formula & space group & system & measured & functional & remark & calculated electronic band gap [eV] \\
\hline
K$_2$Pb(OH)$_6$ & R$\bar{3}$ & - & - & HSE06 & - & 3.79 \\
nickel platinum fluoride (NiPtF$_6$) & R$\bar{3}$ & - & - & B3LYP & - & 4.32 \\
indium vanadium bromide (In$_2$VBr$_5$) & Fmm2 & - & - & HSE06 & - & 2.14 \\
RbBiClF$_3$ & C2/m & - & - & HSE06 & - & 5.31 \\
sodium silver titanium fluoride (Na$_2$AgTiF$_7$) & Cm & - & - & HSE06 & - & 4.16 \\
ordered Ba$_{0.5}$Sr$_{0.5}$TaNO$_2$ & I4mm & - & Ba0.5Sr0.5TaNO2 (alloy, Pm-3m): band gap = 1.95 eV (diffuse reflectance) & HSE06 & - & 2.64 \\
C$_6$H$_2$Cl$_2$O$_4$ & P2$_1$/c & - & - & TASK & - & 1.36 \\
stishovite (SiO2) & P42/mnm & - & optical gap = 8.75 eV (single crystal, 290 K, optical absorption threshold) & GW (G0W0@r2SCAN) & - & 9.14 \\
cubic perovskite SrNbO$_3$ & - & - & - & vdW-DF-cx & - & 0.00 \\
TaW6Mo5 & Immm & - & - & r2SCAN & - & 0.00 \\
AlCu2ScSe4 & No. 121 & (001)-plane biaxial strain: +0.5% & - & PBEsol & - & 1.16 \\
yttrium molybdenum nitride (YMoN$_3$) & Cmcm & - & - & HSE06 & - & 1.60 \\
LuInSn$_2$ intermetallic & P4/nmm & +1.5% shear strain between [110] and [001] & - & HSE06 & - & 0.00 \\
Zn2SSe & P3m1 & at 2 GPa & - & HSE06 & - & 2.79 \\
Mn2Fe3W(PO4)6 & R3 & - & - & HSE06 & - & 2.00 \\
chromium molybdenum tungsten boride (Cr$_3$Mo$_2$WB$_6$) & C2 & on the lattice of Ta3Mo2WB6 & - & HISS & - & 0.00 \\
ordered Ge$_{0.25}$Si$_{0.75}$ & P$\bar{4}$m2 & at 0.5 GPa & - & LDA & - & 0.22 \\
Ca3MnP3 & Imm2 & - & - & HSE06 & - & 0.00 \\
InAl$_5$P$_3$Bi$_3$ & P3m1 & - & - & PBEsol & - & 0.00 \\
CsAgSiTe3 & P2221 & - & - & HSE06 & - & 1.68 \\
lead niobium fluoride (PbNbF$_7$) & P2$_1$/m & - & - & HSE06 & - & 5.86 \\
Si$_{0.627}$Ge$_{0.373}$ & Fd$\bar{3}$m & chemically disordered alloy & - & HSE06 & - & 1.08 \\
CuRh$_2$Pt intermetallic & I4/mmm & - & - & HSE06 & - & 0.00 \\
La2FeCoO6 & R-3 & - & - & PBEsol & doubtful: the gap is so narrow that the bands may be crossed or inverted & 0.12 \\
magnesium silver bismuth antimonide (Mg$_4$Ag$_4$Bi$_3$Sb) & I4mm & - & - & HSE06 & - & 0.00 \\
La$_2$I$_3$Br$_2$ & P2$_1$/m & - & - & r2SCAN+D4 & - & 0.62 \\
C26H34N4 & P-1 & - & - & rVV10 & - & 1.60 \\
thallium cerium molybdenum oxide (TlCeMo$_2$O$_8$) & P$\bar{3}$m1 & - & - & HSE06 & - & 2.98 \\
ordered In$_{0.5}$Ga$_{0.5}$As$_{0.5}$Sb$_{0.5}$ & P4/mmm & - & - & HSE06 & - & 0.00 \\
molybdenum boride (MoB$_3$) & R$\bar{3}$m & - & - & HSE06 & - & 0.00 \\
ScIr$_2$Hf intermetallic & Fm$\bar{3}$m & - & - & r2SCAN+SOC & - & 0.00 \\
indium sulfide (In$_2$S$_3$) & C2/m & +3% biaxial strain in the (001) plane, other dimensions held & unstrained In2S3 (beta, tetragonal, I41/amd): band gap = 2.0 eV (single crystal, optical absorption) & CAM-B3LYP+SOC & - & 4.36 \\